| compound | unit-cell volume, experimental |
|---|---|
| PrClO (P4/nmm, 6 atoms per cell, diffraction) | 111.8 Å³, or 18.63 Å³ per atom |
| LaOs4Sb12 (filled skutterudite, Im-3, Z = 2, powder X-ray diffraction) | 806.7 Å³, or 23.73 Å³ per atom |
| AlSb (zincblende, F-43m, Z = 4, 298 K) | 231.5 Å³, or 28.93 Å³ per atom |
| TbB4 (UB4 type, P4/mbm, 20 atoms per cell) | 204.5 Å³, or 10.23 Å³ per atom |
| ZnCu2Ni (P4/mmm, Z = 1) | 48.03 Å³, or 12.01 Å³ per atom |
| Ru2MnSb (L2_1, Fm-3m, 16 atoms per cell) | 238.3 Å³, or 14.90 Å³ per atom |
| LaSr2Mn2O7 (alloy, I4/mmm, Z = 2, 295 K, diffraction) | 299.9 Å³, or 12.49 Å³ per atom |
| YNiBi (F-43m, 12 atoms per cell, powder XRD) | 263.1 Å³, or 21.93 Å³ per atom |
| Lu2Sn2O7 (Fd-3m, Z = 8, single crystal, single-crystal X-ray diffraction) | 1093 Å³, or 12.42 Å³ per atom |
| K5GaSe4 (Pbca, 80 atoms per cell, diffraction) | 2544 Å³, or 31.79 Å³ per atom |
| RhThSb (MgAgAs type, F-43m, 12 atoms per cell) | 295.8 Å³, or 24.65 Å³ per atom |
| TlCl (Pm-3m, Z = 1) | 56.62 Å³, or 28.31 Å³ per atom |